When wurtzite cadmium selenide (P6₃mc) (under 1 GPa) is calculated with DFT-LDA, the cell volume per atom is 26.6 Å^3/atom. As measured, CdSe (P63mc) at ambient pressure has a volume of 28.05 Å³/atom (diffraction).
We ran GGA-PBEsol on Na₂AgAuS₂ (Ibam) and found that its cell volume per atom is 23.6 Å^3/atom.
We ran HSE06 hybrid DFT on mercury tungstate (C2/c) and found that its cell volume per atom is 14.0 Å^3/atom. Measurements on it find a volume of 13.47 Å³/atom (295 K, diffraction).
We ran r2SCAN meta-GGA on LiSrTl₂ (Fm3̄m) and found that its cell volume per atom is 27.7 Å^3/atom.
When MgCu2-type LuAl₂ is calculated with MACE-MPA-0 (machine-learned potential), the cell volume per atom is 19.4 Å^3/atom.
We ran r2SCAN meta-GGA on cubic double perovskite barium magnesium rhenium oxide and found that its cell volume per atom is 13.2 Å^3/atom. Measurements on it find a volume of 13.21 Å³/atom (diffraction).
When rock-salt strontium sulfide is calculated with GGA-PBE, the cell volume per atom is 27.9 Å^3/atom. As measured, it has a volume of 27.14 Å³/atom (diffraction).
When NbW₇ (Im3̄m) is calculated with GGA-PBEsol, the cell volume per atom is 15.9 Å^3/atom.
We ran r²SCAN+rVV10 on Lu₃BiO₄Cl₄ (P4mm) and found that its cell volume per atom is 16.5 Å^3/atom.
When HfZr₂ (P6/mmm) is calculated with r2SCAN meta-GGA, the cell volume per atom is 22.6 Å^3/atom.
When RbSnTeCl (Pmm2) is calculated with HSE06 hybrid DFT, the cell volume per atom is 35.5 Å^3/atom.
We ran r2SCAN meta-GGA on AgCdInS₃ (R3m) and found that its cell volume per atom is 23.0 Å^3/atom.